RbSmS2(0001) [R-3m]/GaAs(111)B [F-43m] by r²SCAN+rVV10 => work of separation 0.623 J/m², shortest distance across 2.22 Å, interface dipole -5.08 eV
TiV4Ru5 intermetallic (P4/mmm) by r2SCAN meta-GGA => states at the Fermi level 0.90 per eV per atom
DyMgPd intermetallic (P-62m) by r2SCAN meta-GGA => absorption of a small sphere in water (400 to 700 nm) 26 μm²/μm³, absorption of a small sphere in water (700 to 1350 nm) 5.5 μm²/μm³
LaPdPtSi (lanthanum palladium platinum silicide) (P4/nmm) by r2SCAN meta-GGA => field gradient Vzz (La) 1.41 ×10²¹ V/m², field gradient's asymmetry (La) 0.00, quadrupole coupling size (La) 7.02 MHz, highest NQR line (La) 1.50 MHz, field gradient's asymmetry (Si) 0.00
L10 PdMn, uniaxial [110] strain of -1.5% by TM => volume 14.3 Å³/atom; vs experiment: unstrained PdMn (P4/mmm): volume = 14.84 Å³/atom (diffraction)
Ba3FeS5 (barium iron sulfide) (Pnma) by r²SCAN+rVV10 => states at the Fermi level 0.24 per eV per atom
RbK2BiI6 (rubidium potassium bismuth iodide) (R3) by r²SCAN+rVV10 => electrons per atom (filled shells, Bi 6p) 2.2, electrons per atom (filled shells, I 5p) 5.5, band centre from the valence band top (filled shells, I 5p) -0.74 eV
Pt3TaS4Se4 (P3m1), bromine substituting for sulfur (site 4 of 4), substituted fraction x = 1/12 by rVV10 => density of states within about 0.4 eV of the Fermi level 0.255 states/eV per atom
Ta2C(01-11) [P-3m1]/NbIr(101) [P4/mmm] by r²SCAN+rVV10 => work of separation 4.38 J/m², shortest distance across 2.27 Å, contact potential 0.22 eV
Ba4InSn3 intermetallic (Pmm2) by r2SCAN meta-GGA => states at the Fermi level per eV per atom of its element (Ba 5d) 0.39, states at the Fermi level per eV per atom of its element (In 5s) 0.015, states at the Fermi level per eV per atom of its element (In 5p) 0.98, states at the Fermi level per eV per atom of its element (Sn 5s) 0.009, states at the Fermi level per eV per atom of its element (Sn 5p) 0.18
Nb2Ir2Au (P4/mbm) by r2SCAN meta-GGA => absorption of a small sphere in water (400 to 700 nm) 9.7 μm²/μm³, absorption of a small sphere in water (700 to 1350 nm) 5.2 μm²/μm³
ZnSiPSb (Cc), biaxially strained by +1.5% in the (001) plane by r2SCAN meta-GGA => volume 23.1 Å³/atom
Rb2CaNiF6 (Fm-3m), neutral F vacancy, 30-atom cell by DFT (PBEsol) (remark: doubtful) => theoretical widest gap near the Fermi level 1.058 eV
IrSi(101) [Pnma]/MgO(100) [Fm-3m] by r²SCAN+rVV10 (remark: this method failed a lab check: work of separation) => work of separation 0.946 J/m²
afwillite (Ca3Si2O6(OH)2·2H2O) by r2SCAN meta-GGA => bulk over shear modulus 2.16, longitudinal sound speed 6.79 km/s, transverse sound speed 3.63 km/s, mean sound speed 4.06 km/s, Debye temperature 558 K, minimum lattice thermal conductivity 1.7 W/(m K)
DyNi4Au intermetallic (F-43m) by r2SCAN meta-GGA => mean Bader charge (Dy) 1.58 e, mean Bader charge (Ni) -0.22 e, mean Bader charge (Au) -0.69 e
Y3LiGeS7 (P63) by r2SCAN meta-GGA => mean Bader basin volume (Li) 3.3 Å³, mean Bader basin volume (Y) 14.6 Å³, mean Bader basin volume (Ge) 11.8 Å³, mean Bader basin volume (S) 26.5 Å³
K3AsO3S (R3c) by r²SCAN + SOC => valence spin splitting 0.00 meV, conduction spin splitting 0.00 meV
Y9In3N2 (P-3m1) by r2SCAN meta-GGA => bulk modulus 72 GPa
Ga7InTe3Se5 (P3m1), biaxially strained by +1.5% in the (0001) plane by HSE06+D3 => theoretical band gap 0.89 eV
CdBaSbF (P4/nmm), calculated at 300 K by r²SCAN+rVV10 => lattice thermal conductivity (a) 2.9 W/(m K), lattice thermal conductivity (b) 2.9 W/(m K), lattice thermal conductivity (c) 1.8 W/(m K)
Al2Mg3Si3O12 (Ia-3d) by r2SCAN meta-GGA => electron Frohlich coupling 2.42, electron polaron binding 185 meV, electron polaron mass 0.66 m_e, hole Frohlich coupling 10.6, mean longitudinal polar phonon 74 meV
Y2Ni3Al5 intermetallic (Cmc21) by r2SCAN meta-GGA => permittivity at 633 nm (ε1) 0.34, permittivity at 633 nm (ε2) 19
Hg3ZnTe4 (mercury zinc telluride) (Pm), uniaxial [100] strain of -1.2% by DFT (PBEsol) => lowest optical phonon at the zone centre (negative if imaginary) 15.16 cm⁻¹
Y3MgCu8 (R3m) by r2SCAN meta-GGA => wavelength (dip in reflectance) 460 nm, reflectance (dip in reflectance) 48 %
Y4Ag2In5 intermetallic (P2/m) by r2SCAN meta-GGA => electrons per atom (filled shells, Y 4d) 2.1, band centre from the Fermi level (filled shells, Y 4d) -2.02 eV, electrons per atom (filled shells, Ag 4d) 9.7, band centre from the Fermi level (filled shells, Ag 4d) -5.43 eV, electrons per atom (filled shells, In 5s) 1.1, band centre from the Fermi level (filled shells, In 5s) -5.64 eV
stannic fluoride (I4/mmm) by MACE-MPA-0 (a learned potential that was trained on PBE), at its own relaxed structure and not DFT's => formation energy -2.34 eV/atom; vs experiment: formation enthalpy = -1188 kJ/mol (298.15 K)
MgScGaO4 (magnesium scandium gallium oxide) (Imma), nitrogen substituting for oxygen, lattice site 8i, frac. coords [0.24, 0.25, 0.0] by r²SCAN with HSE06 band edges => emission width at 300 K (electron capture at charge 0) 0.66 eV
amorphous Ta68Zr18Al14 oxide by r²SCAN+rVV10 (remark: a learned potential made the glass) => Cahill-Pohl minimum thermal conductivity at 300 K 0.82 W/(m K), Cahill-Pohl minimum thermal conductivity at high temperature 0.90 W/(m K), longitudinal speed of sound 4.34 km/s, transverse speed of sound 2.34 km/s
DyAgSb2 (P4/nmm), 121Sb Mössbauer spectrum by r2SCAN meta-GGA => mean isomer shift against InSb -0.07 mm/s
hexagonal chromium disilicide by r2SCAN meta-GGA => shear modulus 176 GPa, Young's modulus 416 GPa, Poisson ratio 0.18, density 5.17 g/cm³, hydrostatic bulk modulus 216 GPa, universal anisotropy index 0.02; vs experiment: shear modulus = 147 GPa, Young's modulus = 354.6 GPa, Poisson's ratio = 0.16 (single crystal), density = 4910 kg/m³ (C40), bulk modulus = 172 GPa (single crystal)
calcite-type vanadium(III) borate by r²SCAN+U => energy above hull 0.0 meV/atom, density 4.05 g/cm³